Simulation summary

crystal & space group & system & functional & average volume per atom [Å3/atom] & measured \\
\hline
w-AlN & - & +0.75% [11-20] uniaxial strain & PET-MAD-S 1.6 (machine-learned potential) & 10.4 & unstrained AlN (P63mc): volume = 10.43 Å³/atom (diffraction) \\
K2TaNbO6 & Fm-3m & 1 + 1 superlattice & LDA & 12.3 & - \\
Rb$_{2}$HfBi$_{2}$ & #72 & - & r2SCAN & 45.1 & - \\
(NH4)2NaCrF6 & Fm-3m & - & r2SCAN & 8.4 & - \\
ordered In$_{0.25}$Al$_{0.75}$As & #160 & - & PBEsol & 24.2 & - \\
beta-SiC & - & (001)-plane biaxial strain: +0.5% & PBEsol & 10.5 & unstrained SiC (F-43m): volume = 10.35 Å³/atom (diffraction) \\
CaPt$_{2}$Ge$_{2}$ & #139 & - & r2SCAN & 19.0 & - \\
Cs$_{2}$NaIrF$_{6}$ & #225 & - & r2SCAN+rVV10 & 16.3 & - \\
AgAlSi & #129 & - & PBE+D3(BJ) & 16.7 & - \\
Pb2MnNbO6 & Cm & - & r2SCAN+U & 13.1 & - \\
ZnGaSe$_{2}$ & #156 & - & r2SCAN+D4 & 23.9 & - \\
BN & #216 & pressure: 4 GPa & PBE & 5.9 & BN (F-43m) at ambient pressure: volume = 5.91 Å³/atom (diffraction) \\
monoclinic BiFHfO$_{3}$ & Pc & - & HSE06 & 14.1 & - \\
PbScInS$_{4}$ & #62 & - & r2SCAN+rVV10 & 21.7 & - \\
Bi2O3 & Cmc21 & - & r2SCAN & 16.5 & Bi2O3 (P-421c): volume = 16.91 Å³/atom (diffraction) \\
Cs$_{2}$Si$_{2}$S$_{5}$ & #121 & - & PBE & 33.3 & - \\
CaPd$_{6}$Sn & #194 & - & r2SCAN & 16.4 & - \\
beta-Ti & - & - & GFN1-xTB (tight binding) & 17.7 & volume = 17.68 Å³/atom (298 K, diffraction) \\
CaLa$_{3}$Mn$_{4}$O$_{12}$ & #6 & - & r2SCAN & 11.6 & - \\
RbF & #160 & - & r2SCAN+rVV10 & 21.7 & RbF (Fm-3m): volume = 22.43 Å³/atom (diffraction) \\
β′-ZnAu & - & - & PBEsol & 15.3 & volume = 15.58 Å³/atom (diffraction) \\
Na3As-type Na$_{3}$P & - & - & PBEsol & 23.1 & volume = 23.32 Å³/atom (165 K, diffraction) \\
SrCa3 & Pm-3m & - & PET-OMAD-S (machine-learned potential) & 43.1 & - \\
WTe2Br & Pmmn & - & r2SCAN+rVV10 & 26.2 & - \\